Crystal & Space group & System & Theory & Remark & Volume [Å³ per atom] & measured \\
\hline
BaPt2S3 & P41212 & - & r2SCAN meta-GGA & - & 24.0 & volume 23.55 Å³/atom (diffraction) \\
HfZr4Zn & #123 & (100) plane strained biaxially by -0.75% & r2SCAN meta-GGA & - & 21.5 & - \\
SrCu5 & #216 & - & mBEEF & - & 15.5 & SrCu5 (P6/mmm): volume 16.21 Å³/atom (diffraction) \\
wurtzite ZnTe & #186 & - & HSE06+D3 & - & 27.6 & volume 27.59 Å³/atom (diffraction) \\
CdMg3S2Te2 & Pm & - & r2SCAN meta-GGA & - & 28.4 & - \\
V4InC2As & P-6m2 & - & DFT (PBEsol) & - & 12.2 & - \\
Ra2MnB6O12 & #148 & - & r2SCAN+U & - & 12.2 & - \\
TaNi2Te3 & P21/m & - & r2SCAN+rVV10 & - & 22.8 & - \\
Pt3O8 & #148 & - & vdW-DF2 & - & 11.6 & - \\
beta-RbCuC2 & - & - & HSE06 hybrid DFT & - & 25.9 & volume 24.47 Å³/atom (diffraction) \\
Ho2V2O7 & #227 & - & r2SCAN+U+rVV10 & - & 11.2 & - \\
HfZrGe & #129 & - & r2SCAN meta-GGA & - & 19.7 & - \\
LaScO4 & #8 & - & HSE06 hybrid DFT & - & 12.9 & - \\
MnRh4 & #87 & - & rMS-RPBEl & not the ground state & 13.7 & - \\
YSn & #63 & - & OFR2 & - & 26.8 & - \\
PbHg2O4 & #55 & - & HSE06 hybrid DFT & - & 14.7 & - \\
PtAuPb2 & #164 & - & PET-OMAD-S (machine-learned potential) & - & 23.4 & - \\
Li4CuTeO6 & #5 & - & r2SCAN meta-GGA & - & 9.3 & - \\
lacroixite (NaAl(PO4)F) & - & - & r2SCAN meta-GGA & - & 10.2 & volume 10.22 Å³/atom (diffraction) \\
VWB4 & #47 & superlattice with a 1 + 1 repeat & HSE06 hybrid DFT & - & 8.2 & - \\
Ba14SrPd & #38 & - & r2SCAN meta-GGA & - & 61.6 & - \\
Y0.75Sc1.25O3 & #206 & random mixed crystal & r2SCAN meta-GGA & - & 13.0 & - \\
gamma-InSe & - & - & HSE06+D3(BJ) & - & 28.1 & - \\
ordered Mo0.5W1.5Ta & #35 & - & EAM (force field) & - & 16.5 & - \\